With HSE06, we obtain for orthorhombic Cu2ZnSnSe2Te2 (Fmm2, #42) a volume per atom of 26.2 Å³ per atom. Calculations on a neutral copper-on-palladium antisite defect (Cu_Pd) in orthorhombic MgY3Pd2CuAl2 (Amm2, #38) (36-atom supercell, elemental reference states) with r2SCAN yield a formation energy of 1.39 eV. Calculations on monoclinic CaBiO2Cl (P21/m, #11) with r²SCAN+D3(BJ) yield a lowest zone-center optical phonon frequency (negative if imaginary) of 74.54 cm-1, a relative permittivity εr (electronic contribution, averaged over directions) of 3.829 and a n∞ (orientational average) of 1.957. With r²SCAN+rVV10, we obtain for orthorhombic CsAmCdPo3 (Cmcm, #63) a principal EFG component Vzz at the Cs site of 1.91 ×10²¹ V/m², an asymmetry parameter η of the Cs EFG tensor of 0.20, an absolute value of eQV_zz/h at the cesium nucleus of 0.158 MHz, a highest nuclear quadrupole resonance frequency of cesium of 0.034 MHz, a principal EFG component Vzz at the Cd site of -4.27 ×10²¹ V/m² and an asymmetry parameter η of the Cd EFG tensor of 0.36. With r²SCAN+rVV10, we obtain for GeAsSbSe glass (atomic ratio Ge:As:Sb:Se = 26:17:13:44) (remark: a learned potential made the glass; its conductivities tend to be high) a Cahill-Watson-Pohl minimum thermal conductivity at T = 300 K of 0.32 W/mK, a high-temperature k_min from the Cahill model of 0.32 W/mK, a longitudinal wave velocity of 2.56 km/s and a shear-wave velocity VS of 1.42 km/s. With r2SCAN, we obtain for tetragonal Ba8Hf3Sb4O24 (I4/mmm, #139) a B/G ratio of 1.58, a longitudinal sound velocity of 5.94 km/s, a transverse elastic wave velocity vt of 3.48 km/s, an average speed of sound of 3.86 km/s, a Debye temperature of 471 K and a minimum lattice thermal conductivity of 1.2 W/mK. With r2SCAN, we obtain for rhombohedral WTeO6 (R-3, #148) a low-frequency dielectric constant of 34.4. With r2SCAN, we obtain for the (010) face of monoclinic Fe3Co7 intermetallic (C2/m, #12) a work function φ of 4.83 eV. Calculations on cubic NiGe (nickel germanide) (P213, #198) (in the NiSi lattice) with r2SCAN yield a nearest-neighbor distance averaged over all atoms of 2.340 Å and an average distance from the Ge site to its 7 nearest neighbors of 2.392 Å. With r²SCAN+U ΔSCF, scaled to measurement, we obtain for rhombohedral Sr3Lu(BO3)3 (R-3, #148) (site: Lu2) a Ce³⁺ 5d–4f emission energy of 2.63 eV. With r2SCAN, we obtain for tetragonal MgRu2As2 (magnesium ruthenium arsenide) (I4/mmm, #139) an interband part of Im ε(ω) at a photon energy of 0.5 eV of 21, an interband part of Im ε(ω) at a photon energy of 0.75 eV of 15, an interband part of Im ε(ω) at a photon energy of 1 eV of 16, an interband part of Im ε(ω) at a photon energy of 1.25 eV of 14, an interband part of Im ε(ω) at a photon energy of 1.5 eV of 13 and an interband part of Im ε(ω) at a photon energy of 2 eV of 12. With HSE06, we obtain for the (11-20) face of hexagonal RuCo2Ni intermetallic (P-6m2, #187) (t_film = 6.4 Å) a computed band gap Eg of 0.00 eV. Calculations on orthorhombic MnFe(PO4)2 (Pmn21, #31) (absolute temperature 300 K) with r²SCAN+U yield a frequency at which the normalised accumulated lattice thermal conductivity reaches 50% of 68 cm-1 and a frequency at which the normalised accumulated lattice thermal conductivity reaches 90% of 166 cm-1. Calculations on tetragonal ZrGeO4 (P-4m2, #115) with PBEsol yield a volume per atom of 10.6 Å³ per atom. When ZrGeO4 (I41/a) is measured, the volume is 10.41 Å³/atom (diffraction). Calculations on electrons in Ba3Ga3NbSi2O14 (P321) with HSE06 + spin-orbit coupling yield a (PF/τ)_max (300 K) of 10 ×10¹⁰ W/(m K² s), a (PF/τ)_max (600 K) of 20 ×10¹⁰ W/(m K² s) and a (PF/τ)_max (900 K) of 23 ×10¹⁰ W/(m K² s). With r2SCAN, we obtain for a neutral Sb vacancy in Cs3Rb2CuSb2 (R-3m) (32-atom cell) a mean outward NN displacement Δr around the defect of 0.120 Å and a max. displacement of host atoms of 0.295 Å. Calculations on the sulfur vacancy (V_S) in hexagonal La3AgSiS7 (P63, #173) (Wyckoff site 6c, atomic coordinates 0.12, 0.59, 0.77) with r²SCAN with HSE06 band edges (remark: further charges may be stable) yield a zero-phonon line for electron capture in charge state +1 of 1.54 eV, a relaxation energy E_rel (electron capture, initial charge +1) of 0.82 eV, an average phonon energy for electron capture in charge state +1 of 33 meV, a Huang–Rhys factor S (lower bound, electron capture, q = +1) of 24.9, a classical energy barrier to non-radiative electron capture by the defect in charge state +1 of 0.16 eV and an emission peak energy for radiative electron capture in charge state +1 of 0.73 eV. Calculations on trigonal Li3ErAs2 (lithium erbium arsenide) (P-3m1, #164) with r2SCAN yield a 5d-projected electron count per Er site in the occupied bands of 2.0, a 4s-projected electron count per As site in the occupied bands of 1.6, a band center ε_4s − E_VBM of occupied As states of -10.62 eV, a 4p-projected electron count per As site in the occupied bands of 4.5 and a band center ε_4p − E_VBM of occupied As states of -2.54 eV. Calculations on the NiTe2(0001)/CdBr2(0001) [4H polytype] interface with r²SCAN+rVV10 (remark: this method failed a lab check: work of separation) yield an ideal work of separation of 0.259 J m-2. With r²SCAN+rVV10 shifted to the HSE06 gap, we obtain for monoclinic C8H6S2 (P21/c, #14) a 589 nm refractive index along an indicatrix axis inclined at 36° to a of 1.73, a nb(589 nm) of 2.00 and a principal refractive index at 589 nm (axis inclined 52° to c) of 2.43. Calculations on monoclinic TcC4H6S4 (C2/m, #12) with r²SCAN+rVV10 yield an E_above_hull of 132 meV per atom, a cohesive energy of 4.40 eV per atom and a density of 2.41 g/cc. Calculations on tetragonal ordered AgGa0.5Al0.5Te2 (I-4, #82) with r²SCAN+rVV10 (remark: without LO-TO splitting) yield a top zone-centre optical mode of 305 cm-1. Calculations on tetragonal Mg3AsN (P4/mbm, #127) with r2SCAN yield a B/G ratio of 1.20, a longitudinal sound velocity of 7.41 km/s, a transverse elastic wave velocity vt of 4.65 km/s, an average speed of sound of 5.12 km/s, a Debye temperature of 620 K and a minimum lattice thermal conductivity of 1.5 W/mK. Calculations on orthorhombic ordered AgSn0.5Si0.5S2 (Pmn21, #31) with r2SCAN yield a K0 of 45 GPa. Calculations on Ba5SrSSe3Te2 (Cm) with PBEsol yield a low-frequency dielectric constant of 14.2. With HSE06+D3(BJ), we obtain for orthorhombic LiNCO (Cmcm, #63) a volume per atom of 10.5 Å³ per atom. With PBEsol + spin-orbit coupling, we obtain for HfAu3 (Pmmn) an intraband plasma frequency Ωp of 4.4 eV, an rms Fermi velocity of 0.58 ×10⁶ m/s, an ω_log of 9.3 meV, a root-mean-square phonon energy ħω_2 weighted by electron–phonon coupling of 11 meV, a product λ⟨ω²⟩ of electron-phonon coupling strength and mean-square phonon energy of 43 meV² and a phonon energy at which the cumulative electron-phonon coupling λ(ω) reaches half its total of 9.4 meV. Calculations on Sc3RuPd2 (P4/mmm) with r2SCAN yield a Sc 3d PDOS at EF (states/eV/Sc atom) of 0.50, a Ru 4d PDOS at EF (states/eV/Ru atom) of 0.32 and a Pd 4d PDOS at EF (states/eV/Pd atom) of 0.23. Calculations on monoclinic Ba5YS6 (barium yttrium sulfide) (C2/m, #12) with r²SCAN+rVV10 yield a hyperbolic bandwidth of 0.00 eV and a mean ε2 over 800–2500 nm (interband only, no Drude term) of 0.83. Calculations on the (103) surface of MnNiAl2 (P4/mmm) with r2SCAN yield a work function φ of 4.41 eV. With HSE06, we obtain for an interstitial hydrogen atom (H_i) in GaSb (gallium antimonide) (remark: the host may rearrange around H_i(-1)) a total spin moment for q = -1 of 0 Bohr magnetons. Calculations on Fm-3m NaCl(110) on P63/mmc InSe(0001) with r²SCAN+rVV10 yield an ideal work of separation of 0.184 J m-2, a shortest film–substrate distance of 3.26 Å and an interface dipole potential step ΔV of 0.154 eV.